{"formula": "CsBiSeTe", "sg": "R3m", "xc": "mBEEF", "remark": "doubtful", "reciprocal of the direction-averaged inverse hole effective mass [m_0]": 0.763}
{"formula": "Y2Zr4Ga3C3", "sg": "C2/c", "xc": "r2SCAN", "average Bader volume per Y atom [Å3]": 16.2, "average Bader volume per Zr atom [Å3]": 14.0, "average Bader volume per Ga atom [Å3]": 26.0, "average Bader volume per C atom [Å3]": 15.8}
{"formula": "PbNbNO₂", "sg": "P4/mmm", "xc": "r2SCAN", "V/N [Å^3/atom]": 13.4}
{"formula": "Eu₂MgH₆", "sg": "P3̄m1", "xc": "r²SCAN shifted to the HSE06 gap", "ordinary refractive index at 589 nm": 2.72, "refractive index along the c axis at 589 nm": 3.21}
{"formula": "SrTaO₃", "sg": "P4/mbm", "xc": "r2SCAN", "shortest Ta–O bond length [Å]": 2.02, "shortest Sr–O bond length [Å]": 2.71}
{"formula": "beta-gallium sesquiselenide", "sg": "Cc", "xc": "HSE06", "calculated energy band gap [eV]": 2.13, "experimental value": "band gap = 1.96 eV (β, 300 K, indirect, electroabsorption)"}
{"formula": "BaAuGa", "sg": "P2₁3", "xc": "HSE06 + spin-orbit coupling", "intrinsic carrier density at 300 K [cm^-3]": 6.8e+20, "intrinsic carrier density at 600 K [cm^-3]": 7.1e+20, "intrinsic carrier density at 900 K [cm^-3]": 7.9e+20}
{"formula": "CoRh₂Pt₈", "sg": "C2/m", "xc": "r2SCAN", "free-carrier plasma frequency [eV]": 4.77, "√⟨v_F²⟩ [×10⁵ m/s]": 3.34, "λ × ρ_0 [×10⁻¹⁶ Ω m²]": 8.41, "minimum plasma energy ħω_p [eV]": 4.27, "max. plasma freq. [eV]": 5.29, "best-axis ρλ [×10⁻¹⁶ Ω m²]": 6.97}
{"formula": "RaZn₂P₂", "sg": "I4/mmm", "xc": "r2SCAN", "conduction-band density-of-states effective mass [m_0]": 0.35, "CB effective density of states at 300 K [cm^-3]": 5.3e+18, "energy difference between the first and second conduction bands [eV]": 0.89, "hole mass [m_0]": 0.47, "hole density-of-states effective mass [m_0]": 0.55, "effective valence band density of states (300 K) [cm^-3]": 1e+19}
{"formula": "BaMg2FeH8", "sg": "P-3m1", "case": "(10-11) surface, ending in half a plane of Ba over 2 H", "xc": "r2SCAN", "surface formation energy [J m⁻²]": 0.77}
{"formula": "Pb₃O₄ (trilead tetraoxide)", "sg": "Pbam", "xc": "r2SCAN", "maximum phonon frequency [1/cm]": 518, "highest Γ-point LO phonon wavenumber [1/cm]": 518, "average phonon frequency [1/cm]": 242, "θ_D (from mean phonon frequency) [K]": 464, "maximum phonon gap [1/cm]": 32, "phonon zero-point energy E_ZP [meV/atom]": 45.0}
{"formula": "BiMg₂FeO₆", "sg": "R3", "case": "at 600 K", "xc": "r²SCAN+U", "phonon frequency at which cumulative κ_lat reaches 50% of the total [1/cm]": 63, "phonon frequency at which cumulative κ_lat reaches 90% of the total [1/cm]": 114}
{"formula": "Ag₂AlAsS₄", "sg": "P1", "xc": "r2SCAN", "energy above the hull (EAH) [meV/atom]": 104, "E_coh [eV per atom]": 3.44, "mass per unit volume [g/cm³]": 4.09}
{"formula": "Zr₂RuRh", "sg": "P4/mmm", "case": "Mössbauer signal from 99Ru nuclei", "xc": "r2SCAN", "isomeric shift of ruthenium referred to Ru metal [mm/s]": -0.05, "quadrupolar coupling constant at the Ru nucleus [mm/s]": 0.07, "EFG tensor eigenvalue V_zz for Ru [×10²¹ V/m²]": 0.91, "(V_xx − V_yy)/V_zz at the Ru site": 0.00}
{"formula": "C₈H₁₄N₄S", "sg": "P1̄", "xc": "HSE06", "calculated min. direct gap [eV]": 4.49, "calculated band gap with SOC [eV]": 4.48}
{"formula": "La₂NiSn₃", "sg": "Cm", "xc": "r2SCAN", "formation energy from the elements [eV per atom]": -0.67}
{"formula": "D03 Fe₃Ga", "case": "+2.25% shear strain between [001] and [110]", "xc": "r2SCAN", "magnetic moment per atom [μB per atom]": 1.92}
{"formula": "Li2HgZnF6", "sg": "R3", "xc": "r2SCAN", "m_e* [m_0]": 0.56}
{"formula": "FeNi₄Pd", "sg": "C2/m", "xc": "r2SCAN", "shear modulus μ [GPa]": 90.9, "elastic modulus [GPa]": 237, "Poisson's coefficient ν": 0.31, "mass per unit volume [g/cm³]": 9.52, "incompressibility K [GPa]": 204, "universal anisotropy factor A_U": 0.94}
{"formula": "Tl₂ThI₄Br₂", "sg": "C2/m", "xc": "r²SCAN+rVV10", "conduction-band density-of-states effective mass [m_0]": 0.58, "CB effective density of states at 300 K [cm^-3]": 1.1e+19, "energy difference between the first and second conduction bands [eV]": 0.31, "hole mass [m_0]": 1.2, "hole density-of-states effective mass [m_0]": 1.8, "effective valence band density of states (300 K) [cm^-3]": 6e+19}
{"formula": "NaAsS₂", "sg": "Cc", "case": "chlorine-on-sulfur substitution (4-fold site), 1 in 16", "xc": "r2SCAN", "total spin magnetic moment of the cell [μ_B]": 1, "largest local spin magnetic moment μ_spin [μ_B]": 0.311}
{"formula": "spinel cadmium thiochromite", "sg": "Fd3̄m", "xc": "LAK", "lattice constant a [Å]": 10.425, "experimental value": "a = 10.247 Å (cubic spinel, 300 K, X-ray diffraction)"}
{"formula": "cubic MnSe(100) with a trigonal Sb₂Te(0001) overlayer", "xc": "r²SCAN+rVV10", "remark": "this method failed a lab check: work of separation", "work of separation per unit area [J m⁻²]": 0.46}
{"formula": "Na₂MoF₈", "sg": "P1", "xc": "r2SCAN", "EFG tensor eigenvalue V_zz for Mo [×10²¹ V/m²]": 1.90, "(V_xx − V_yy)/V_zz at the Mo site": 0.38, "magnitude of e²qQ/h at the Mo site [MHz]": 1.01, "frequency of the uppermost Mo NQR line [MHz]": 0.295}
{"formula": "Cd₂SiS₄", "sg": "I4̄", "case": "temperature: 300", "xc": "r2SCAN", "largest principal value of the r2SCAN BTE lattice thermal conductivity tensor at 300 K [W m-1 K-1]": 5.08, "average LTC at 300 K excluding isotope scattering, from r2SCAN Boltzmann transport calculations [W m-1 K-1]": 4.70, "4-phonon to total scattering rate ratio for heat-carrying modes (phonon BTE, r2SCAN, 300 K) [%]": 11.0, "phonon mean free path at 50% cumulative lattice thermal conductivity at 300 K (BTE, r2SCAN) [nm]": 131.2, "lattice contribution to the thermal conductivity along a at 300 K (Boltzmann transport, r2SCAN functional) [W m-1 K-1]": 5.08, "b-axis lattice thermal conductivity at 300 K from the Boltzmann transport equation with r2SCAN [W m-1 K-1]": 5.08}
{"formula": "(010)-oriented ordered MgGe₀.₅Si₀.₅O₃ surface", "sg": "P2₁/c", "case": "7.6 Å film", "xc": "PBEsol", "surface formation energy [J m⁻²]": 1.50}
{"formula": "(111)-oriented Mg₃GeN surface", "sg": "Pm3̄m", "case": "terminated by a half-occupied layer of N over Mg₃Ge", "xc": "r2SCAN", "electron work function [eV]": 4.26}
{"formula": "Ta₂CuCo₃Ni₂", "sg": "Cmmm", "xc": "MACE-MPA-0 (machine-learned potential)", "V/N [Å^3/atom]": 12.4}
{"formula": "Cu₂CdSiTeSe₃", "sg": "Cm", "case": "phosphorus-on-silicon substitution", "xc": "r²SCAN with HSE06 band edges", "ZPL position for hole capture by a center of charge 0 [eV]": 0.92, "lattice relaxation energy for hole capture by the 0 charge state [eV]": 0.20, "avg. phonon energy (h⁺ capture at q = 0) [meV]": 19, "Huang–Rhys factor S (lower bound, hole capture, q = 0)": 10.6, "classical energy barrier for hole capture by multiphonon emission at charge 0 [eV]": 0.66, "PL peak position for radiative hole capture by the 0 charge state [eV]": 0.72}
{"formula": "CaCr(PO₄)₂", "sg": "P3̄", "xc": "r²SCAN+U", "average Bader volume per Ca atom [Å3]": 12.8, "average Bader volume per Cr atom [Å3]": 6.6, "average Bader volume per P atom [Å3]": 2.8, "average Bader volume per O atom [Å3]": 13.9}
{"formula": "MnSnVF6", "sg": "P-31c", "case": "(10-12) surface, ending in 2 F over 2 F and MnV, from the bulk band edges", "xc": "r²SCAN+U", "CBM depth below vacuum [eV]": 2.36}
{"formula": "Co3Be13Al2", "sg": "I-4m2", "xc": "r2SCAN", "shear modulus μ [GPa]": 155, "elastic modulus [GPa]": 352}